Computed values

DFT-r2SCAN gives the (011) surface of TaPd2 (Immm) (ending in Pd over Ta) a surface energy of 2.5 J m-2.
r2SCAN+rVV10 predicts that rock-salt ThAs has a modulus of rigidity of 52.1 GPa, a Young's modulus (Y) of 135 GPa, a Poisson's ratio of 0.29, a density ρ of 9.48 g cm⁻³, a bulk modulus B of 109 GPa and a universal elastic anisotropy index of 2.8. Experimentally, it has a bulk modulus of 118 GPa (high-pressure X-ray diffraction).
DFT-r2SCAN gives ZrB3 (P-62m, hexagonal) a volume of 9 A^3/atom.
DFT-r2SCAN gives Sc4ZnIn3 (P4/mmm, tetragonal) a nearest-neighbour bond length d(Sc–Zn) of 2.87 Å and a nearest-neighbour bond length d(Sc–In) of 3.08 Å.
DFT-HSE06 gives Cl on O's site in amorphous ZrSiO4 (remark: this method missed its lab check; a learned potential made the glass) a standard deviation of the vertical 0 → +1 trap level above the valence band edge, taken over sites of 1.15 eV.
r2SCAN+rVV10 predicts that vacancy-ordered double perovskite Cs2TcCl6 has a gravimetric heat capacity at constant volume (298 K) of 0.367 kJ/(kg K).
DFT-r2SCAN predicts that La3Ni2Si3 (Cmcm, orthorhombic) has a plasma frequency of 1.99 eV, a Fermi-surface rms average of v_F of 2.56 ×10⁵ m/s, a ρ_0λ product of 33.4 ×10⁻¹⁶ Ω m², a minimum plasma frequency of 1.56 eV, a highest plasma frequency ω_p in any direction of 2.55 eV and a ρλ along the most favorable axis of 21.9 ×10⁻¹⁶ Ω m².
DFT-r2SCAN predicts that Mg6PdAu2 (P-3m1, trigonal) has an E_form of -0.5 eV per atom.
PBE0 predicts that SrTa2O6 (C2/m, monoclinic) has a calculated E_g^dir of 6.507 eV. As measured, SrTa2O6 (orthorhombic, Pnma) has a band gap of 4.4 eV.
optB86b-vdW predicts that monoclinic GeP (C2/m, monoclinic) has a calculated direct band gap of 0.48 eV. Experimentally, it has a band gap of 0.9 eV.
r2SCAN+rVV10 shifted to the HSE06 gap predicts that PaCl4F (I4/m, tetragonal) has an absorption threshold for vertical transitions at α = 1 μm⁻¹ of 4.14 eV, a calculated energy difference ΔE (absorption onset minus band gap) of 0.17 eV, an absorption threshold for vertical transitions at α = 10 μm⁻¹ of 4.36 eV, a direct-transition absorption coefficient α(589 nm) of 0.00 per μm and a photovoltaic efficiency limit of a 0.5 μm film from direct optical transitions of 0.0 %.
DFT-r2SCAN gives Ba5Au4In (P4/mmm, tetragonal) a real part ε_1 of the complex permittivity for 633 nm light of -3.4 and an imaginary permittivity ε″ at 633 nm of 7.6.
HSEsol gives Cr2O3 (R-3c, rhombohedral) a calculated direct band gap of 4.48 eV. When Cr2O3 (corundum, R-3c) is measured, the smallest direct gap is 3.2 eV (film, 300 K, UV-Vis-IR absorption).
r2SCAN+rVV10 gives silicon triboride (010) (Imma) with a germanium dioxide (110) (P4_2/mnm) overlayer a work of separation W_sep of 1.67 J m-2, a shortest nearest-neighbor distance across the interface of 1.70 Å and an interface dipole potential of 0.209 eV.
LAK predicts that MnWO4 (P2/c) (remark: in its own antiferromagnetic order) has a magnetic moment per atom of 0.0 μB/atom.
r2SCAN+rVV10 gives Ba2Ag5AsSe5S (Cm, monoclinic) a volume of 24 A^3/atom.
r2SCAN+rVV10 predicts that YNiSb(110) (F-43m) with a CuAl(11-2) (C2/m) overlayer (remark: this method failed a lab check: work of separation) has a work of separation W_sep of 2.28 J m-2.
optPBE-vdW predicts that TiNb2Al9 (Fmmm, orthorhombic) has a volume of 16 A^3/atom.
DFT-PBEsol predicts that Ta2HfAl9 (Fmmm, orthorhombic) has a lowest Γ-point phonon frequency excluding acoustic modes (imaginary reported as negative) of 99.56 1/cm, a dimensionless electron–phonon coupling λ_el-ph of 0.156 and an average distance an electron travels between collisions at 300 K of 16.22 nm.
vdW-DF3-opt2 predicts that Ta5W (P-3m1, trigonal) has a lowest Γ-point phonon frequency excluding acoustic modes (imaginary reported as negative) of 102.7 1/cm.
DFT-r2SCAN gives W–Y–Al–Ta metallic glass (51 at.% W, 20 at.% Y, 17 at.% Al and 12 at.% Ta) (remark: a learned potential made the glass; some cells are partly ordered) a density ρ of 11.8 g cm⁻³.
r2SCAN+rVV10 gives zinc tin antimonide (100) (I-42d) with a CdZnTe2(001) (P-4m2) [zincblende (100)] overlayer, lattice match 3 a distance between the closest film and substrate atoms of 2.56 Å.
r2SCAN+U gives CaCrO2I (C2/m) an electron effective mass m* of 1.90 m₀.
HSE06 + SOC gives hole-type charge carriers in Tl2Hg2PdCl8 (C2/m, monoclinic) a Seebeck coefficient α for a doping density of 1e+18/cm³ at 300 K of 618 μV K⁻¹, a Seebeck coefficient α for a doping density of 1e+19/cm³ at 300 K of 419 μV K⁻¹, a Seebeck coefficient α for a doping density of 1e+20/cm³ at 300 K of 219 μV K⁻¹ and a Seebeck coefficient α for a doping density of 1e+21/cm³ at 300 K of 37 μV K⁻¹.
DFT-PBEsol gives GaAl3P3Sb (R3m, rhombohedral) (remark: without LO-TO splitting) a highest Γ-point phonon frequency of 410 1/cm.
PET-MAD-S 1.6 (machine-learned potential) predicts that GeSe2 (I-42d, tetragonal) (at 2 GPa) has a volume of 26 A^3/atom.
DFT-r2SCAN predicts that V4C2SbS (P-6m2, hexagonal) has a plasma frequency of 2.84 eV, a Fermi-surface rms average of v_F of 2.47 ×10⁵ m/s, a ρ_0λ product of 17.0 ×10⁻¹⁶ Ω m², a minimum plasma frequency of 2.03 eV, a highest plasma frequency ω_p in any direction of 3.17 eV and a ρλ along the most favorable axis of 13.9 ×10⁻¹⁶ Ω m².
r2SCAN+rVV10 gives a Zn3SeS2(13-3) slab (Cc, monoclinic) a surface energy of 0.6 J m-2.
DFT-r2SCAN predicts that Sr3CaBi2O9 (P-1, triclinic) has a Ca-site V_zz of -1.16 ×10²¹ V/m², an EFG asymmetry parameter η at the Ca site of 0.61, a Ca quadrupolar coupling constant C_Q (absolute value) of 1.14 MHz and a maximum calcium nuclear quadrupole resonance (NQR) frequency of 0.236 MHz.
r2SCAN+rVV10 predicts that Pn-3m SiC2N4(100) on P42/nmc HgI2(001) has a shortest nearest-neighbor distance across the interface of 2.20 Å.
PET-OMAD-S (machine-learned potential) predicts that Au6Sb3TeSe2 (Cm, monoclinic) has a Voigt–Reuss–Hill shear modulus of 19.99 GPa, an E_VRH of 55.65 GPa, a max. Γ phonon freq. (computed cell) of 159.3 1/cm, an enthalpy of mixing ΔH_mix from the R3m end members Au2SbTe and Au2SbSe of 4.889 meV/atom, a ν_H of 0.392 and a longitudinal sound speed in the polycrystalline material of 3.126 km s⁻¹.
r2SCAN+rVV10 with HSE06 band edges gives niobium nitride (100)/monolayer zirconium disulfide (remark: this method failed a lab check: a barrier's change between two contacts, against spectra) a barrier height Φ_Bn of 0.325 eV and a barrier height Φ_Bp of 1.66 eV.